Within HSE06, on the structure from r2SCAN+U, of the electrons alone, at long wavelengths, Gd2CuMnO6 in P21/m, monoclinic is found to have an index of refraction (n) of 2.355 and a refractive index anisotropy (Δn) of 0.114.
Within r2SCAN+rVV10 shifted to the HSE06 gap, C14H12FNO2 in Pc, monoclinic is found to have a refractive index at 589 nm for light polarized along b of 1.59, a n(589 nm) nearly ⊥ ab of 1.84 and a refractive index at 589 nm in a direction 9° from the a axis of 2.35.
Within r2SCAN+U shifted to the HSE06 gap, CuMn(SeO4)2 in C2/m is found to have a long-wavelength refractive index of 1.85, an ion-clamped dielectric constant of 3.43, a n at 589 nm of 1.90, a Δn (long-wavelength limit) of 0.056, a Δn(589 nm) of 0.079 and an Abbe's number of 23.
Within r2SCAN+rVV10, a Ta5Ge3(211)/Cu(100) stack, lattice match 2 is found to have a W_sep of 3.42 J/m², a shortest interfacial contact distance of 2.34 Å and a CPD of -0.131 eV.
Hf2Pd3Cu4 in C2/m was studied in DFT-r2SCAN, where its Fermi-level density of states g(EF) in the presence of SOC equals 0.29 per eV per atom.
Within r2SCAN+rVV10, monolayer PtSe2 on Td-WTe2 is found to have a rigid work of separation of 0.257 J/m², an interlayer distance of 3.408 Å, a contact work function of 4.695 eV and a vacuum level shift on adding the 2D layer of 0.200 eV.
ZrAs in R3m, rhombohedral was studied in DFT-r2SCAN, where its cell volume per atom equals 20 Å^3/atom. Measurements on ZrAs (P63/mmc) find a volume of 20.16 Å³/atom (diffraction).
Within DFT-r2SCAN, Ca3Ni4Si4N3 in I4/mmm, tetragonal is found to have a K0 of 132 GPa.
ordered Sn0.125Ge0.25Si0.625 in Pmm2, orthorhombic ((100) in-plane biaxial strain of -1.2%) was studied in DFT-PBEsol, where its cell volume per atom equals 22 Å^3/atom.
Tl2Zn3S4 in Ibam, orthorhombic was studied in DFT-r2SCAN, where its K0 equals 37 GPa.
C5H9GdN2O8 in C2221 was studied in r2SCAN+rVV10, where its computed band gap Eg equals 5.0 eV.
Within MACE-MPA-0+D3(BJ) (machine-learned potential), ordered Ba0.5Ca0.5Se in P63/mmc, hexagonal is found to have a minimum optical phonon frequency ω_min at the Γ point (imaginary modes negative) of 51.95 1/cm.
Ta_In in Sr2InTaO6 in C2/m, monoclinic (under the most favorable growth conditions for the defect) was studied in r2SCAN with HSE06 band edges, where its formation energy ΔEf with the Fermi level at the center of the bandgap equals -1.34 eV.
Within r2SCAN+rVV10, P2/c InNbO4(010) on Cmcm MgTi2O5(110) is found to have a W_sep of 1.43 J/m², a shortest interfacial contact distance of 2.03 Å and an interface dipole of -0.175 eV.
a LaB6(111)/PbSe(100) stack was studied in r2SCAN+rVV10, where its shortest interfacial contact distance equals 2.72 Å.
ordered Bi2Te1.5Se1.5 in R3m, rhombohedral was studied in strained cells' stresses (r2SCAN+rVV10), where its longitudinal elastic constant supplied to AMSET equals 56 GPa.
Ac2CdBr8 in C2/m, monoclinic was studied in r2SCAN+rVV10, where its hull distance equals 59 meV per atom, its cohesive energy of the solid equals 3.86 eV/atom, its ρ_calc equals 5.53 g/cc and its formation enthalpy with spin-orbit coupling equals -1.961 eV/atom.
Within r2SCAN+rVV10, BaCaPdAl in R3m, rhombohedral (remark: metallic, and in good metals electrons carry most of the heat) is found to have a ratio of bulk modulus to shear modulus of 3.64, a longitudinal sound velocity of 2.86 km/s, a shear wave velocity of 1.28 km/s, a Debye velocity of 1.45 km/s, a Debye temperature θD of 134 K and a theoretical minimum κL of 0.29 W m-1 K-1.
A 2D slab of γ-InSe in R3m, rhombohedral (1-layer) was studied in rVV10, where its cleavage energy Ecl equals 0.3 J/m².
Within DFT-r2SCAN, BaSm2O4 in Pnma, orthorhombic (at a temperature of 600 K) is found to have a third- to second-order force ratio F3/F2 in percent at classical thermal displacements of 23, a percent of heat-carrying phonon scattering due to four-phonon processes of 13 and a 100 × κC/(κP + κC) of 26.
TlClBr2 in P1, triclinic was studied in r2SCAN+D3(BJ), where its enthalpy of formation equals -0.8 eV/atom.
YMg4Cu2 in P42/mnm, tetragonal was studied in DFT-r2SCAN, where its Fermi-level density of states equals 0.55 per eV per atom.
Within rVV10, a 2D slab of Hf2TaSn2Se10 in C2/m, monoclinic (2-layer) (remark: doubtful: the cells may differ in a second way, such as a distortion that only some of them made, so their differences needn't come from the stated change) is found to have a cleavage energy Ecl of 0.4 J/m².
TiVMoZn in P4mm, tetragonal was studied in DFT-r2SCAN, where its σ_abs/V for a small spherical nanoparticle in water at λ = 400–700 nm equals 10 μm²/μm³ and its σ_abs/V for a small spherical nanoparticle in water at λ = 700–1350 nm equals 3.6 μm²/μm³.